First-principles data

Compound  Space group  System  Method  Remark  Result  measured
tetragonal Ni9TiZn2  #123  -  DFT-r2SCAN  -  interband imaginary permittivity ε″ at 3 eV 15; interband imaginary permittivity ε″ at 5 eV 6.7  -
amorphous Zr18.18Al18.18O63.64  -  point defect V(Al), mean over sites  DFT-r2SCAN  the same calculation in HSE06 failed its lab check; a learned potential made the glass  E(2−/1−) - E_VBM 1.06 eV; E(3−/2−) - E_VBM 1.10 eV; E(3−/1−) - E_VBM 1.08 eV  -
BaSr5Au4  C2/m  -  DFT-r2SCAN  -  shear modulus μ 10.4 GPa; modulus of elasticity 27.8 GPa; negative ratio of transverse to axial strain 0.34; density 6.60 g cm⁻³; B 28.0 GPa; universal anisotropy index A^U 2.7  -
tetragonal BaBiIn3  #107  -  r2SCAN+rVV10  -  Bi quadrupolar coupling constant CQ (absolute value) 507 MHz; highest Bi NQR frequency 84.4 MHz  -
tetragonal Ag2InLaO2Se2  #99  -  DFT-PBEsol  without LO-TO splitting  top zone-centre optical mode 436 cm⁻¹  -
RhPt5  C2/m  -  DFT-PBEsol  -  lowest Γ-point phonon frequency excluding acoustic modes (imaginary reported as negative) 87.86 cm⁻¹  -
monoclinic C3Cr4Fe3Zr2  #15  -  DFT-r2SCAN  -  bare plasma frequency ωpl 1.99 eV; square root of the mean-square Fermi velocity 1.91 ×10⁵ m/s; figure of merit ρ0λ 25.0 ×10⁻¹⁶ Ω m²; minimum plasma frequency 1.81 eV; largest principal value of ωp 2.19 eV; best-axis ρλ 20.6 ×10⁻¹⁶ Ω m²  -
cubic manganese aluminum (MnAl)  #221  +2.4% biaxial strain in the (001) plane, other dimensions held  DFT-PBEsol  -  density of states N(E) averaged over approximately EF ± 0.2 eV 1.062 states/eV per atom; average vF 2.542 10⁵ m/s; spin polarisation near the Fermi level -78.11 %; maximum site-projected spin moment 1.893 μ_B; strain energy 13.45 meV atom⁻¹; mean biaxial stress (tension positive) 7.005 GPa  unstrained MnAl (τ, P4/mmm): ordered moment 1.94 μB (for Mn)
tetragonal CsIrOsP2  #119  -  DFT-r2SCAN  -  partial DOS of Os 5d states at EF per eV and Os atom 0.37; partial DOS of Ir 5d states at EF per eV and Ir atom 0.26; partial DOS of P 3p states at EF per eV and P atom 0.17  -
Sr(VO)2(PO4)2·4H2O  Cc  -  r2SCAN+U  -  shear modulus μ 38.6 GPa; modulus of elasticity 99.8 GPa; negative ratio of transverse to axial strain 0.29; density 3.14 g cm⁻³; B 77.2 GPa; universal anisotropy index A^U 1.4  -
scheelite-type sodium lanthanum tungstate  #82  -  DFT-r2SCAN  -  elastic constant C11 125 GPa; elastic constant C12 60.5 GPa; elastic constant C13 41.7 GPa; elastic constant C33 111 GPa; elastic constant C44 24.7 GPa; elastic constant C66 40.8 GPa  -
orthorhombic CaGaP  #62  -  DFT-r2SCAN  -  elastic constant C44 40.3 GPa; elastic constant C55 40.7 GPa; elastic constant C66 38.4 GPa  -
rhombohedral Al2In3N4Sb  #160  -  vdW-DF2  -  density of states N(E) averaged over approximately EF ± 0.2 eV 0.145 states/eV per atom  -
cubic Fe4MnY  #216  -  DFT-r2SCAN  -  n(Y 4d) per atom summed over filled states 2.6; barycentre of the filled part of the Y 4d band referenced to the Fermi energy -2.01 eV; n(Mn 3d) per atom summed over filled states 5.5; barycentre of the filled part of the Mn 3d band referenced to the Fermi energy -2.45 eV; n(Fe 3d) per atom summed over filled states 6.8; barycentre of the filled part of the Fe 3d band referenced to the Fermi energy -2.10 eV  -
orthorhombic ordered Si0.5Ge0.5  #38  on the lattice of SiSn  DFT-HSE06  without LO-TO splitting  top zone-centre optical mode 368 cm⁻¹  Si0.5Ge0.5 (diamond-type random alloy, Fd-3m): highest zone-centre phonon 490 cm⁻¹ (film, 300 K, Raman scattering)
Zr2PtNi3In2  P-4m2  -  SevenNet-0 (machine-learned potential)  doubtful: it relaxed to a cell whose proportions differ from the given one's by over 8%  lowest Γ-point phonon frequency excluding acoustic modes (imaginary reported as negative) -44.04 cm⁻¹  -
CsMnThS3  Cmcm  -  DFT-HSE06  -  calculated bandgap energy 0.00 eV  -
cubic AuPdTi6  #200  -  DFT-r2SCAN  -  V/N 16.3 Å³ per atom  -
Tl2MnBr5  P4/mmm  -  r2SCAN+U+rVV10  -  on-site magnetic moment m_Mn 4.08 μ_B  -
tetragonal barium peroxide  -  -  G0W0+BSE  -  EB of the lowest-lying direct exciton 0.714 eV; lowest dipole-allowed exciton energy 3.752 eV; RI at 589 nm (incl. excitons) 1.859  refractive index 1.85 (at 589 nm, greatest principal value)
monoclinic ordered Mg0.125Zn0.875O  #8  point defect N(O), site 2a at 0.28 0 0.67, in the growth that favours it most  r2SCAN with HSE06 band edges  -  E_form (EF at midgap) 2.39 eV  -
Hf3Ti  P63/mmc  wavelength: 633, thickness: 10  DFT-r2SCAN  -  color coordinate b* 2; chroma 4; solar absorptance of a flat surface 42 %; visible light transmittance of a film 10 nm thick 17 %; energy width of the hyperbolic regime 0.00 eV; difference in reflectivity between polarization directions at a wavelength of 633 nm 12 points  -
tetragonal BaMgRh  #129  -  DFT-r2SCAN  -  V/N 26.3 Å³ per atom  -
monoclinic Ag8Mg3  #12  -  DFT-r2SCAN  -  bulk modulus K 87 GPa  -
SrPtS2O  Cmcm  -  PET-OMat-S (machine-learned potential)  without LO-TO splitting  top zone-centre optical mode 531 cm⁻¹  -
W2N  P63/mmc  -  DFT-r2SCAN  -  partial DOS of W 5d states at EF per eV and W atom 0.74; partial DOS of N 2p states at EF per eV and N atom 0.066  -
cubic Cl6CsGeRb  #216  -  r2SCAN+rVV10  -  shear modulus μ 9 GPa; modulus of elasticity 23 GPa  -
orthorhombic AlNi5  #65  -  rVV10  -  formation enthalpy -0.28 eV/atom  -
molybdite (molybdenum trioxide)  -  point defect N(O), site 4c at 0.23 0.25 0.03, in equilibrium with the phases into which the crystal would decompose  r2SCAN+rVV10 with HSE06 band edges  further charges may be stable  ΔEf(q = +3) with the Fermi energy at the VBM -0.55 eV; ΔEf(q = +2) with the Fermi energy at the VBM 0.95 eV; ΔEf(q = +1) with the Fermi energy at the VBM 2.53 eV; ΔEf(q = -1) with the Fermi energy at the VBM 6.65 eV  -
tetragonal Rh8Ti  #139  -  the RPA on formation and cohesion (on r2SCAN's orbitals)  -  atomisation energy per atom within the random phase approximation (RPA) 5.78 eV/atom  -
rhombohedral Br12S2Zr  #166  -  r2SCAN+rVV10  -  ab-plane effective electron mass 0.31 m₀; c-axis electron effective mass 1.1 m₀  -
NaZnSH  R-3m  -  rev-vdW-DF2  -  formation enthalpy -0.71 eV/atom  -